Simulation summary

Crystal; Symmetry; Case; Functional; Remark; Result; observed
Pt₅CoMn₂; No. 55; -; r2SCAN; -; "Mn-projected spin moment magnitude from a calculation with spin-orbit coupling 3.98 μB; Co-projected spin moment magnitude from a calculation with spin-orbit coupling 2.16 μB"; -
WMo₅Nb₄Ta₂; No. 139; -; r2SCAN; -; "density 11.59 g/cm3; mean nearest-neighbour distance 2.783 Å; unit-cell parameter a 4.549 Å; lattice constant c 19.34 Å; average distance between Mo and its 8 nearest neighbours 2.787 Å; average distance between W and its 8 nearest neighbours 2.792 Å"; -
Zn₃Zr₅Mg; No. 193; -; r2SCAN; -; "Zr 4d partial density of states at the Fermi level per eV per Zr atom 0.61; Zn 3d partial density of states at the Fermi level per eV per Zn atom 0.012"; -
CuAcKO₃; No. 12; -; r2SCAN; -; "convex hull distance ΔE_hull 9 meV atom⁻¹; cohesive energy of the solid 4.96 eV per atom; density 6.41 g/cm3; SOC-corrected formation energy -2.159 eV per atom"; -
Cr5GeB2; I4/mcm; -; r2SCAN; -; "per-atom electron population of the occupied Cr(3d) states 5.1; occupied Cr 3d band centre relative to EF -2.62 eV; per-atom electron population of the occupied Ge(4s) states 1.3; occupied Ge 4s band centre relative to EF -10.18 eV; per-atom electron population of the occupied Ge(4p) states 3.1; occupied Ge 4p band centre relative to EF -4.20 eV"; -
B1 CaSe; -; point defect Mg(Ca), in the growth limit that most favours this defect; r²SCAN+rVV10 with HSE06 band edges; -; defect formation energy E^f for a mid-gap Fermi level 0.27 eV; -
ThZnN₂; No. 194; temperature: 300; Boltzmann equation in r²SCAN; -; "Tr(κL)/3 (r2SCAN, T = 300 K) 19.9 W/mK; smallest eigenvalue of the κL tensor at 300 K (r2SCAN-BTE) 19.39 W/mK; r2SCAN Boltzmann-transport lattice thermal conductivity anisotropy (highest/lowest direction) at 300 K 1.08; average phonon linewidth-to-frequency ratio at 300 K from the Boltzmann transport equation with r2SCAN 1.65 %; fraction of the phonon thermal conductivity carried by interband tunneling at 300 K (r2SCAN BTE) 0.53 %"; -
Ti4CoGa3; P4/mmm; -; r2SCAN; -; "EFG tensor eigenvalue Vzz for Co 0.58 ×10²¹ V/m²; cobalt electric field gradient (EFG) asymmetry parameter 0.00; magnitude of CQ(Co) 5.90 MHz; highest pure quadrupole resonance frequency of cobalt 1.26 MHz"; -
VCsCl₃; No. 194; temp. 300 K; r²SCAN+U+rVV10; -; "lattice thermal conductivity κL in the a direction 0.84 W/mK; b-axis lattice thermal conductivity 0.84 W/mK; lattice thermal conductivity along [001] 3.9 W/mK"; -
ZnMg₂F₆; No. 164; temp. 300 K; r2SCAN; -; "κL 4.1 W/mK; isotopically pure lattice thermal conductivity 4.1 W/mK; phonon thermal conductivity for a grain size of 100 nm 3.2 W/mK; lattice thermal diffusivity αL 1.3 mm²/s; volumetric heat capacity at constant volume 3.04 MJ/(m³ K); heat-capacity-weighted anharmonic phonon linewidth as a percentage of frequency 2.2"; -
P42/mnm IrO2(100) on Fm-3m Co(110); -; -; r²SCAN+rVV10; -; "ideal work of separation 3.29 J m⁻²; d_min (film–substrate) 1.83 Å; Φ(IrO₂) − Φ(Co) 1.45 eV"; -
NpSb; P4/mmm; -; r2SCAN; -; average volume per atom 28 Å3/atom; NpSb (Fm-3m): volume = 30.58 Å³/atom (diffraction)
Zn₅Cu₅Ca₂; No. 47; -; r2SCAN; -; "wavelength of the dip in reflectivity 400 nm; reflectivity at the bottom of the spectral dip 38 %"; -
Co2NbAl; I4/mmm; (116) surface; r2SCAN; -; surface energy per unit area 2.7 J m⁻²; -
ordered CdTe₀.₅Se₀.₅; No. 160; -; r²SCAN+rVV10; -; "convex hull distance ΔE_hull 19 meV atom⁻¹; cohesive energy of the solid 2.57 eV per atom; density 5.70 g/cm3; SOC-corrected formation energy -0.597 eV per atom"; -
Bi₂Ru₂ZrHf; No. 115; at the lattice parameters of HfZrRu₂Sb₂; HSE06; -; electronic density of states near the Fermi level (within about 0.2 eV) 0.944 states/eV per atom; -
LaRuPdGe2; I-4m2; -; r2SCAN; -; "unscreened intraband plasma energy 3.87 eV; minimum unscreened ħω_p over polarizations 3.14 eV; energy of the lowest plasmon mode 14.24 eV; plasmonic FOM (−Re ε/Im ε) at 633 nm 0.18; solar absorptivity of the opaque material 47 %; T_lum (film thickness 10 nm) 33 %"; -
ZrPbSr₂O₆; No. 14; -; r²SCAN shifted to the HSE06 gap; -; "n(589 nm, E ⊥ ab) 2.09; index of refraction for b-polarized light (589 nm) 2.10; RI at 589 nm (along a) 2.11"; -
NiAsO₄; No. 109; -; r²SCAN+U and HSE06; signs depend on the cell's orientation; "piezoelectric coefficient d15 -1.5 pC/N; piezoelectric coefficient d31 -5.7 pC/N; piezoelectric coefficient d33 7.7 pC/N"; -
orthorhombic Y₃TaO₇(110) on top of cubic HfO₂(111); -; -; r²SCAN+rVV10; -; "ideal work of separation 2.99 J m⁻²; d_min (film–substrate) 2.05 Å; interfacial dipole shift -0.36 eV"; -
CaInPuBr6; P-31c; -; r²SCAN+rVV10; -; "convex hull distance ΔE_hull 37 meV atom⁻¹; cohesive energy of the solid 3.70 eV per atom; density 4.48 g/cm3; SOC-corrected formation energy -1.739 eV per atom"; -
Zn₂Cd₂MgSe₅; No. 160; (112̄0) surface, 6.2 Å thick film; PBEsol; -; surface energy per unit area 0.4 J m⁻²; -
Bi₃SeS₃; No. 11; p-type conduction; r²SCAN + spin-orbit coupling; The undoped crystal's own electrons and holes change the coefficient by 10 μV/K or more up to 10²¹ per cm³ at 300 K, up to 10²¹ at 600 K and up to 10²¹ at 900 K, and the second set's often at heavier doping and lower temperature too. Those values, of which some even have their sign reversed, hang on the overlap, and on giving electrons and holes the same relaxation time. r2SCAN can close a real gap. HSE06 gives these bands no gap; "S (600 K, doping 1e+18 cm⁻³) -7 μV K⁻¹; S (600 K, doping 1e+19 cm⁻³) -7 μV K⁻¹; S (600 K, doping 1e+20 cm⁻³) -7 μV K⁻¹; S (600 K, doping 1e+21 cm⁻³) -16 μV K⁻¹"; -
Ga₂Zn₂YLa₂; No. 166; -; r2SCAN; -; density of states at the Fermi level 0.71 per eV per atom; -
MgBa₂C₆O₆N₆; No. 148; point defect Co(Mg); HSE06; -; "charge-state transition level (+1/0) referenced to the VBM 0.75 eV; charge-state transition level (+1/0) under the CBM 4.95 eV; charge-state transition level (0/-1) referenced to the VBM 4.97 eV; charge-state transition level (0/-1) under the CBM 0.73 eV"; -
Si; -; N interstitial migration, charge state -1; r2SCAN; -; migration barrier in all three dimensions 0.46 eV; -
P-4m2 AlInP2(100) [zincblende (110)] on Fm-3m CrN(100); -; -; r²SCAN+rVV10 with HSE06 band edges; -; "valence band offset Ev(AlInP₂) − Ev(CrN) 0.101 eV; conduction band offset Ec(AlInP₂) − Ec(CrN) 0.669 eV"; -
In₃RuBa; No. 221; -; r2SCAN; -; "EFG tensor eigenvalue Vzz for Ba 0.00 ×10²¹ V/m²; EFG tensor eigenvalue Vzz for Ru 0.00 ×10²¹ V/m²; EFG tensor eigenvalue Vzz for In -31.7 ×10²¹ V/m²; indium electric field gradient (EFG) asymmetry parameter 0.00; magnitude of CQ(In) 591 MHz; highest pure quadrupole resonance frequency of indium 98.5 MHz"; -
VTi₂ScB₈; No. 69; -; r2SCAN; -; average volume per atom 9 Å3/atom; -
AlN; -; Li(Al)-Ti(Al) complex; r2SCAN; -; minimum computed energy of the pair at 4.37 Å relative to the pair at its shortest separation (total charge -1) 0.49 eV; -
monoclinic La₂Si₂O₇(100)/orthorhombic Ag₂BaSnSe₄(010) heterointerface; -; -; r²SCAN+rVV10 with HSE06 band edges; -; "valence band offset Ev(La₂Si₂O₇) − Ev(Ag₂BaSnSe₄) -2.38 eV; conduction band offset Ec(La₂Si₂O₇) − Ec(Ag₂BaSnSe₄) 3.69 eV"; -
ordered ZnTe₀.₈S₀.₂; No. 44; point defect Al(Zn), 4d (0, 0.41, 0.05), growth limit minimizing the defect's ΔHf; r²SCAN+rVV10 with HSE06 band edges; -; "formation energy in the +1 charge state with the Fermi level at the valence band maximum -0.38 eV; formation energy in the -1 charge state with the Fermi level at the valence band maximum 2.94 eV"; -